Within revPBE, cubic Laves phase Pt₂Gd is found to have an atomic volume of 19.5 Å³/atom. Experimentally, it has a volume of 18.54 Å³/atom (diffraction).

hexagonal GaInO₃ (space group P6₃/mmc) was studied in r2SCAN+rVV10, where its atomic volume equals 11.4 Å³/atom. In the lab, it shows a volume of 11.42 Å³/atom (diffraction).

SnNb₂ (space group Cmmm) was studied in r2SCAN+rVV10, where its atomic volume equals 18.9 Å³/atom.

Within r2SCAN+rVV10, BiIn₄ (space group Cmce) is found to have an atomic volume of 28.9 Å³/atom.

Within WC, ordered Ba₀.₅Sr₀.₅Te (space group P4/mmm) is found to have an atomic volume of 39.3 Å³/atom.

Within AM05, NaMgF3 (space group Pnma) is found to have an atomic volume of 11.6 Å³/atom. In the lab, NaMgF3 (Pnma) shows a volume of 11.18 Å³/atom (293 K, diffraction).

Within PBE0, rhombohedral silver fulminate (AgNCO) (at 8 gigapascals) is found to have an atomic volume of 13.8 Å³/atom. When AgNCO (R-3) at ambient pressure is measured, the volume is 16.27 Å³/atom (diffraction).

Within r2SCAN+rVV10, Ba2Bi (space group P4/nmm) is found to have an atomic volume of 44.2 Å³/atom.

Within r2SCAN+rVV10, B₂O₃ (space group C2/m) is found to have an atomic volume of 9.3 Å³/atom. Experiment gives B2O3 (P3121) a volume of 9.05 Å³/atom (diffraction).

Cs₂TeCl₂Br₄ (space group I4/mmm) was studied in GGA-PBEsol, where its atomic volume equals 34.4 Å³/atom.

Within r²SCAN, ZnMg₂P₂ (space group P3m1) is found to have an atomic volume of 18.2 Å³/atom.

Within HISS, Al₂ZnSe₄ (space group P4̄2m) (ε_[110] = -0.75%, uniaxial) is found to have an atomic volume of 23.6 Å³/atom. Measurements on unstrained Al2ZnSe4 (I-4) find a volume of 23.58 Å³/atom (diffraction).

ReSr₂LiN₄ (space group P2₁/m) was studied in r2SCAN+rVV10, where its atomic volume equals 14.7 Å³/atom.

Within GGA-PBEsol, AgLi₂AsSeS₃ (space group Cm) is found to have an atomic volume of 21.0 Å³/atom.

Cs2ThBr2Cl4 (space group C2/m) was studied in r2SCAN+rVV10, where its atomic volume equals 34.4 Å³/atom.

Within MACE-MPA-0+D3(BJ) (machine-learned potential), CuC₄N₂H₄Cl₂ (space group C2/m) (at 3 gigapascals) is found to have an atomic volume of 10.6 Å³/atom. In experiments on CuC4N2H4Cl2 (C2/m) at ambient pressure, the volume is 11.66 Å³/atom (293 K, diffraction).

Within r2SCAN+U, Cu3(PO4)2 (space group P21/c) is found to have an atomic volume of 10.5 Å³/atom. When Cu3(PO4)2 (P-1) is measured, the volume is 10.82 Å³/atom (diffraction).

Within vdW-DF3-opt1, ordered Ga₀.₂₅Al₀.₇₅Sb (space group Amm2) is found to have an atomic volume of 29.1 Å³/atom.

W₅Te₈ (space group C2/m) (ε_[001] = +0.75%, uniaxial) was studied in PET-OMat-S (machine-learned potential), where its atomic volume equals 24.4 Å³/atom.

W₃ZrFr₂O₁₂ (space group C2) was studied in r2SCAN+U, where its atomic volume equals 16.1 Å³/atom.

CrYNdN₄ (space group P2₁/m) was studied in r²SCAN, where its atomic volume equals 14.0 Å³/atom.

Rb2Pm2NpS6 (space group C2/m) was studied in r2SCAN+rVV10, where its atomic volume equals 30.6 Å³/atom.

MnP-type NiSi (space group Pnma) (ε_[010] = +2.25%, uniaxial) was studied in rev-vdW-DF2, where its atomic volume equals 12.2 Å³/atom. Experiment gives unstrained NiSi (Pnma) a volume of 12.10 Å³/atom (diffraction).

Ca2Cd2TeSe3 (space group C2) was studied in HSEsol, where its atomic volume equals 32.7 Å³/atom.